Calculated properties

| Formula | Space group | System | measured | Method | Remark | Result |
|---|---|---|---|---|---|---|
| LaO2 | P-1, no. 2 | temp. 300 K | - | r²SCAN | - | frequency at 50% cumulative lattice thermal conductivity 53 1/cm; frequency at 90% cumulative lattice thermal conductivity 141 1/cm |
| boron suboxide (B6O) | R-3m, no. 166 | - | - | r2SCANh | - | formation energy -0.8 eV atom⁻¹ |
| L12-ordered CoNi3 | - | - | - | r²SCAN | - | Co-3d N(E_F) per eV per Co atom 1.77; Ni-3d N(E_F) per eV per Ni atom 0.97 |
| Na9GdSi4S12 | C2, no. 5 | - | - | r²SCAN | - | magnetic moment at the Gd site 6.98 Bohr magnetons |
| Sc6InSn | P4/mmm, no. 123 | - | - | r²SCAN | - | unscreened intraband plasma energy 2.76 eV; smallest principal Drude plasma energy ħω_p 2.61 eV; lowest plasmon energy ħω_pl 13.60 eV; plasmonic figure of merit −ε′/ε″ at 633 nm 0.14; fraction of incident sunlight absorbed by an opaque specimen 47 %; visible light transmittance of a 10 nm film 34 % |
| SrNi3Ge2 | P6_3/mmc, no. 194 | - | - | r²SCAN | - | resistivity ρ at 300 K 13 μΩ-cm |
| cubic SrF2 | Fm-3m | - | density = 4.24 g/cm³ (fluorite) | r2SCAN0 | - | computed min. direct gap 10.31 eV; computed SOC-corrected band gap 10.22 eV; ρ_calc 4.35 g cm⁻³; energy relative to the most stable decomposition products -965 meV per atom |
| A15 Cr3Ga | Pm-3n | - | formation enthalpy = -47.1 kJ/mol (by high-temperature direct synthesis calorimetry) | r2SCAN+D3 | - | formation energy 0.0 eV atom⁻¹ |
| InAlPAs | R3m, no. 160 | - | - | MS-PBEl | - | average volume per atom 25 Å3/atom |
| La2ZrO5 | Pnma, no. 62 | p-type carriers | - | HSE06+SOC | - | peak τ-scaled power factor σS²/τ at 300 K 10 ×10¹⁰ W/(m K² s) |
| RbBaHgSb | P4/nmm, no. 129 | - | - | r²SCAN | - | average volume per atom 39 Å3/atom |
| (SiO2)0.649(MgO)0.304(B2O3)0.047 glass | - | - | - | r²SCAN | a learned potential made the glass | ε(0) 5.49 |
| silver gallium oxide (AgGaO2) | I-42d, no. 122 | - | - | r2SCAN+SOC | - | energy separation of the spin-split valence bands 45 meV; magnitude of the conduction-band spin splitting 0.00 meV; conduction-band spin-splitting constant α 0.08 eV Å |
| Ag3AuO2 | R-3m, no. 166 | - | - | r²SCAN | - | Ag 4d electron count per atom (filled states) 9.7; band center ε_4d − E_VBM of occupied Ag states -3.49 eV; Au 5d electron count per atom (filled states) 9.4; band center ε_5d − E_VBM of occupied Au states -3.47 eV; O 2p electron count per atom (filled states) 5.1; band center ε_2p − E_VBM of occupied O states -4.73 eV |
| Zn4TeSSe2 | Cm, no. 8 | +2.4% [010] uniaxial strain, lateral dimensions fixed | - | r²SCAN | - | computed E_g^dir 1.433 eV |
| Ni3Sb | I4/mmm | - | Ni3Sb (δ, Pmmn): formation enthalpy = -75.3 kJ/mol, or -0.195 eV/atom | HSE | doubtful: it includes the strain energy of another functional's geometry | formation energy -0.2 eV atom⁻¹ |
| AgInGeTe4 | I-4, no. 82 | - | - | r²SCAN | - | Kurtz–Perry effective second-harmonic generation coefficient d_KP 223 pm/V; maximum SHG coefficient d for parallel pump and harmonic polarizations 305 pm/V; Miller's ratio 0.214 pm/V |
| BaRuV2O8(10-10) slab | P-3m1, no. 164 | 14.3 Å thick layer | - | r²SCAN | - | WF 4.7 eV |
| BaCuIn6 | P4/mmm, no. 123 | - | - | r²SCAN | - | g(E_F) 0.24 per eV per atom |
| Te2SO7 | Pmn2_1, no. 31 | tellurium-site vanadium | - | DD-RSH-CAM | - | donor ionization energy (0/1+) 5.29 eV; acceptor ionization energy (1-/0) 2.03 eV; (1-/0) CTL below the CBM 4.27 eV |
| Y2ScN3 | P-3m1, no. 164 | - | - | r2SCAN shifted to the HSE06 gap | - | RI (long-wavelength limit) 2.92; optical permittivity ε_opt 8.50; refractive index at a wavelength of 589 nm 3.25; birefringence in the long-wavelength limit 0.014; Δn(589 nm) 0.021; E_onset (direct absorption, α = 1/μm) 1.65 eV |
| LaNiAl6 | P4/mmm, no. 123 | - | - | r²SCAN | - | plasma frequency ω_p 4.21 eV; v_F,rms 7.83 ×10⁵ m/s; λ × ρ_0 23.2 ×10⁻¹⁶ Ω m²; ħω_p,min 3.59 eV; maximum Drude plasma frequency 4.49 eV; ρ × λ (best axis) 21.6 ×10⁻¹⁶ Ω m² |
| Sr2Zn3InGe4 | P-4m2 | - | - | r²SCAN | - | electric field gradient V_zz at Sr 1.57 ×10²¹ V/m²; electric field gradient asymmetry η at the strontium nucleus 0.44; absolute value of eQV_zz/h at the strontium nucleus 11.6 MHz; highest ν_NQR(Sr) 1.90 MHz; electric field gradient V_zz at In -6.21 ×10²¹ V/m²; electric field gradient asymmetry η at the indium nucleus 0.00 |
| uranium diarsenide (UAs2) | P4/nmm, no. 129 | - | - | r²SCAN | - | density of states at the Fermi level with spin-orbit coupling 0.53 per eV per atom |
| PrCuO3 | R-3c, no. 167 | - | - | PBEsol+DMFT | - | largest long-lived d-shell local moment in the paramagnetic state 0.126 Bohr magnetons; max. instantaneous d moment 0.942 Bohr magnetons; quasiparticle mass renormalization 1.342 |
| Ag2SiSe3 | Cc, no. 9 | n-type conduction | - | HSE06+SOC | - | maximum power factor divided by relaxation time at 900 K with a Seebeck coefficient magnitude of at least 100 μV/K 9.4 ×10¹⁰ W/(m K² s) |
| Ti6Fe7 | I4/mmm, no. 139 | - | - | r²SCAN | - | energy relative to the most stable decomposition products 23 meV per atom; electronic DOS g(E_F) 0.28 per eV per atom |
| Pd3CuBe2 | P4/mmm | - | - | r²SCAN | - | Pd-4d N(E_F) per eV per Pd atom 0.16; Cu-3d N(E_F) per eV per Cu atom 0.13 |
| BaLa3In2 | Pmc2_1, no. 26 | indium-site lead (10-fold site), 1-in-8 replacement | - | r²SCAN | - | density of states within about 0.4 eV of the Fermi energy 0.973 states/eV per atom |
| Ag3CrO4F | P-43m, no. 215 | n-type conduction | - | r2SCAN+SOC | The undoped crystal's own electrons and holes change the coefficient by 10 μV/K or more up to 10¹⁸ per cm³ at 900 K, and the second set's often at heavier doping and lower temperature too. Those values hang on the gap, and on giving electrons and holes the same relaxation time. r2SCAN usually makes a gap too narrow. HSE06 gives these bands a gap of 2.45 eV | 900 K Seebeck coefficient when doped to 1e+18 carriers per cubic centimeter -790 μV/K; 900 K Seebeck coefficient when doped to 1e+19 carriers per cubic centimeter -640 μV/K; 900 K Seebeck coefficient when doped to 1e+20 carriers per cubic centimeter -443 μV/K; 900 K Seebeck coefficient when doped to 1e+21 carriers per cubic centimeter -250 μV/K |
| Pt4Cu3 | I4/mmm | - | - | r²SCAN | - | formation energy -0.1 eV atom⁻¹ |
| ScRuP | P-62m, no. 189 | - | - | r2SCAN+SOC | The undoped crystal's own electrons and holes change the coefficient by 10 μV/K or more up to 10²¹ per cm³ at 300 K, up to 10²¹ at 600 K and up to 10²¹ at 900 K, and the second set's often at heavier doping and lower temperature too. Those values, of which some even have their sign reversed, hang on the overlap, and on giving electrons and holes the same relaxation time. r2SCAN can close a real gap. HSE06 gives these bands no gap | relaxation-time-normalized electrical conductivity of the undoped crystal parallel to the a axis at 300 K 47 ×10¹⁸ per Ω m s; relaxation-time-normalized electrical conductivity of the undoped crystal parallel to the a axis at 600 K 46 ×10¹⁸ per Ω m s; relaxation-time-normalized electrical conductivity of the undoped crystal parallel to the a axis at 900 K 46 ×10¹⁸ per Ω m s; undoped electrical conductivity over relaxation time along the c axis at 300 K 940 ×10¹⁸ per Ω m s; undoped electrical conductivity over relaxation time along the c axis at 600 K 930 ×10¹⁸ per Ω m s; undoped electrical conductivity over relaxation time along the c axis at 900 K 920 ×10¹⁸ per Ω m s |